Simulation summary

Within r2SCAN, β-sodium azide (remark: doubtful: it includes the strain energy of another functional's geometry) is found to have a formation energy from the elements of -0.12 eV/atom. As measured, it has a formation enthalpy of 5.1 kcal/mol.

potassium hexafluorotitanate(IV) (K2TiF6) in P-3m1, trigonal was studied in PBE0, where its magnetic moment per atom equals 0.00 μB/atom.

Sr2AgReO6 in P21/c was studied in r2SCAN, where its magnetic moment per atom equals 0.00 μB/atom.

Within HSE06@PBE, yttrium metaborate (YB3O6) in Ibam, orthorhombic (ε_biax = +2.4% in the (100) plane, all other strains zero) is found to have a theoretical band gap of 6.84 eV.

Within r2SCAN+D4, Lu2O(OH)4 in P21, monoclinic is found to have a volume of 9.9 Å³ per atom.

Within HSE06, NaCaGaAs2 in Cmc21 is found to have a volume of 22.7 Å³ per atom.

HfNF in R-3m was studied in r2SCAN, where its optical dielectric constant equals 5.09.

the calcium tin hydride Ca3SnH2 in Cmcm, orthorhombic was studied in r2SCAN, where its formation energy from the elements equals -0.75 eV/atom.

the lithium lanthanum antimonide LiLa6Sb in Fm-3m, cubic was studied in PBEsol, where its formation energy from the elements equals -0.26 eV/atom.

KClF2 in I4/mcm, tetragonal was studied in r2SCAN+rVV10, where its magnetic moment per atom equals 0.00 μB/atom.

diantimony trioxide (Sb2O3) in Pnma, orthorhombic was studied in DD-r2SCANH with spin-orbit coupling, where its DD-r²SCANH direct–fundamental gap difference E_g,dir − E_g equals 0.08 eV.

Within PBE, the cesium sodium bismuth telluride Cs6NaBiTe in P-6, hexagonal is found to have a formation energy from the elements of -0.48 eV/atom.

alpha-caesium perrhenate was studied in HSE06, where its theoretical band gap equals 5.87 eV.

the barium strontium molybdenum oxide BaSrMo2O8 in I-4, tetragonal was studied in LDA, where its volume equals 14.8 Å³ per atom.

Within PBEsol, B2 ZnY in Pm-3m is found to have a ρ(300 K) of 65.3 micro-ohm cm. Experiment gives it a resistivity of 30 μΩ cm (β' (ordered beta-brass type), single crystal, 298 K, approximate value).

Within GFN1-xTB (tight binding), wurtzite carborundum (+1.2% strain applied along the [0001] axis) is found to have a volume of 11.4 Å³ per atom. Experimentally, unstrained SiC (P63mc) has a volume of 10.34 Å³/atom (diffraction).